AlB2-type ScB2 [P6/mmm]; r2SCAN; bulk modulus B 196 GPa [experimental value: bulk modulus 196 GPa (powder, high-pressure X-ray diffraction)]
Hf2Zn3In3 [Pmmm]; r2SCAN; Drude plasma frequency 5.20 eV; Fermi velocity v_F (rms) 8.62 ×10⁵ m/s; electrical resistivity times electron MFP 16.5 ×10⁻¹⁶ Ω m²; smallest principal plasma frequency 4.86 eV; Drude plasma energy (maximum over directions) 5.44 eV; electrical resistivity times electron mean free path (ρ·λ) for transport along the best axis 14.5 ×10⁻¹⁶ Ω m²
MoP(10-11) deposited on Pd16S7(110); r2SCAN+rVV10; work of separation W_sep 3.16 J/m2; minimum interfacial distance 2.28 angstrom; contact potential difference Φ(MoP) − Φ(Pd16S7) -0.688 eV
Bi4Se3(0001) deposited on TiO2(101) [I41/amd]; r2SCAN+rVV10; minimum interfacial distance 2.91 angstrom; potential step due to the interface dipole -0.84 eV
C13H9ClF5N [Pc]; r2SCAN+rVV10; V/N 10.9 A^3/atom
LaPt3Ga4 [P4/mmm], (100) face, top layer a half layer of Pt2Ga2, then LaPtGa2; r2SCAN; mean in-plane tensile surface stress 0.3 N/m
HfSnS3 [Pnma], conduction electrons; r2SCAN + SOC; absolute Seebeck coefficient S(T = 600 K) at doping level N = 1e+18 cm⁻³ -651 μV K⁻¹; absolute Seebeck coefficient S(T = 600 K) at doping level N = 1e+19 cm⁻³ -453 μV K⁻¹; absolute Seebeck coefficient S(T = 600 K) at doping level N = 1e+20 cm⁻³ -256 μV K⁻¹; absolute Seebeck coefficient S(T = 600 K) at doping level N = 1e+21 cm⁻³ -71 μV K⁻¹
ordered ZnTe0.25Se0.75 [P-43m], Te 3d5/2; HSE06; core-level binding energy referenced to the VBM 568.79 eV
ScNi2Ge3 [I4/mmm]; r2SCAN; calculated band gap 0.00 eV
ordered AgAl0.5Ga0.5S0.5Se1.5 [P1]; rSCAN; calculated band gap 1.46 eV
Sn3Ge4C [P3m1]; AM05; DOS near E_F (about ±0.2 eV) 0.128 states/eV per atom
Ti4Ni2In5 [P2/m]; r2SCAN; shear modulus 62.5 GPa; Young's modulus 156 GPa; negative ratio of transverse to axial strain 0.25; ρ_calc 7.40 g/cm³; modulus of hydrostatic compression 103 GPa; universal anisotropy factor A_U 0.10
SrCuPS4 [I-4]; r2SCAN+rVV10; d_NN(P–S) 2.07 angstrom; d_NN(Cu–S) 2.26 angstrom; d_NN(Sr–S) 2.94 angstrom
MoCoGa [F-43m]; r2SCAN; ΔE_hull 86 meV per atom; crystal binding energy relative to isolated atoms 4.48 eV/atom; ρ_calc 8.58 g/cm³
Ge2SiN4 [Fd-3m], -1.5% biaxial strain in the (001) plane; PBEsol; lowest optical-branch frequency at the BZ center (negative for an imaginary mode) 138.9 cm^-1; orientationally averaged electronic relative permittivity ε_r,∞ 6.219; isotropically averaged refractive index n(λ → ∞) 2.494
SrCaMgF6 [P-31c]; r2SCAN; d_NN(Mg–F) 2.00 angstrom; d_NN(Ca–F) 2.24 angstrom; d_NN(Sr–F) 2.45 angstrom
CeCr(BO3)2 [R-3]; r2SCAN+U; calculated band gap 1.79 eV
TiTa2Si [Cmcm]; r2SCAN; real part of the relative permittivity at 633 nm 2.2; imaginary part of the dielectric constant at a wavelength of 633 nm 24
Y2NiRuZn [Imm2]; r2SCAN; shear modulus 35.1 GPa; Young's modulus 94.5 GPa; negative ratio of transverse to axial strain 0.34; ρ_calc 7.01 g/cm³; modulus of hydrostatic compression 101 GPa; universal anisotropy factor A_U 0.62
In3Se2 [R-3m]; r2SCAN+rVV10; formation energy per atom -0.48 eV/atom
Nb3C [Immm]; r2SCAN+rVV10; DOS near E_F (about ±0.2 eV) 0.632 states/eV per atom; Fermi velocity averaged over the Fermi surface 3.612 10⁵ m/s
ordered Zr0.5Ti0.5N [I41/amd]; r2SCAN; worst-axis resistivity scaling figure of merit ρ_0 × λ 7.86 ×10⁻¹⁶ Ω m²
Cu6GeWS8 [P63mc]; r2SCAN; ε(0) 8.0
Na2Y2B2TeO10 [P21/c], (010) face; r2SCAN+rVV10; surface energy 0.89 J/m2